DFT results

scandium oxide (space group R-3c) by r2SCAN → shear modulus 89.2 GPa, Young's modulus 231 GPa, Poisson ratio 0.30, density 3.92 g/cm³, hydrostatic bulk modulus 187 GPa, universal anisotropy index 0.13; vs observed: Sc2O3 (Ia-3): Young's modulus = 227.6 GPa (sonic resonance), Poisson's ratio = 0.288 (polycrystal, 99.8% dense, ultrasonic pulse-echo), bulk modulus = 189 GPa (powder, equation of state); Sc2O3 (cubic, Ia-3): shear modulus = 90 GPa (293 K), density = 3.864 g/cm³ (298 K)
BiSb3Se6 (space group P2_1/m), N_Se, site 2e at 0.61 0.25 0.44, in the growth that favours it most by r2SCAN+rVV10 with HSE06 band edges → formation energy with Fermi level in mid gap 2.44 eV
SrRh2Ga3 (space group Cmcm) by r2SCAN → unscreened plasma energy of free electrons 3.64 eV, least unscreened plasma energy over polarisations 3.25 eV, lowest plasmon 13.80 eV, plasmonic quality −ε1/ε2 at 633 nm 0.52, sunlight absorbed by an opaque piece 41 %, daylight through a 10 nm film 37 %
K4ZnO3 (space group P-1) by r2SCAN → bulk over shear modulus 2.70, longitudinal sound speed 3.94 km/s, transverse sound speed 1.96 km/s, mean sound speed 2.20 km/s, Debye temperature 245 K, minimum lattice thermal conductivity 0.61 W/(m K)
LaYC (space group Pmmn) by r2SCAN+rVV10 → absorption of a small sphere in water (400 to 700 nm) 17 μm²/μm³, absorption of a small sphere in water (700 to 1350 nm) 7.8 μm²/μm³
α-tellurium dioxide by HSE06+BSE → binding energy of the lowest direct exciton 0.552 eV, reflectance at 589 nm 17.27 %, refractive index at 589 nm 2.422; vs observed: refractive index = 2.26 (at 633 nm)
magnesite (MgCO3) (space group R-3c), (10-14) surface by r2SCAN → surface energy 0.6 J/m2
Ba2RhGa (space group R3m) by r2SCAN+rVV10 → magnetisation 0.030 T, spin polarisation at Fermi level 7 %
Ca2PdPt3Ge4 (space group P-4m2) by r2SCAN → bulk modulus 116 GPa
Ti5AuSb3 (space group P6_3/mcm) by r2SCAN → resistivity times mean free path along worst axis 34.5 ×10⁻¹⁶ Ω m²
K5AgI4 (space group I4/mmm) by r2SCAN+rVV10 → mean Bader basin volume (K) 23.3 Å³, mean Bader basin volume (Ag) 58.3 Å³, mean Bader basin volume (I) 62.7 Å³
corundum-type thulium(III) sulfide, at 300 K by r2SCAN → median free path (heat carriers) 120 nm, median speed (heat carriers) 2.2 km/s, median lifetime (heat carriers) 41 ps
orthorhombic cesium lead bromide, +1.6% uniaxial strain along [001], other dimensions held by HISS → computed smallest direct gap 4.181 eV
Tl5Br4I (space group C2/m), +3% biaxial strain in the (001) plane by PET-OMAD-S (machine-learned potential) → energy relative to the unstrained cell 3.932 meV/atom, mean in-plane stress, positive in tension 0.611 GPa
Sr2RuAlO6 (space group Fm-3m), +2% biaxial strain in the (001) plane by HSE06 (remark: not the ground state) → density 5.696 g/cm³, mean distance to the nearest neighbour 2.080 Å, shortest distance from Al to its first shell of neighbours 1.864 Å, longest distance from Al to its first shell of neighbours 1.962 Å, strain normal to the (001) plane -1.448 %
Ta2Si2O8(SO4) (space group Cc) by r2SCAN → field gradient Vzz (S) -1.89 ×10²¹ V/m², field gradient's asymmetry (S) 0.46, quadrupole coupling size (S) 3.17 MHz, highest NQR line (S) 1.64 MHz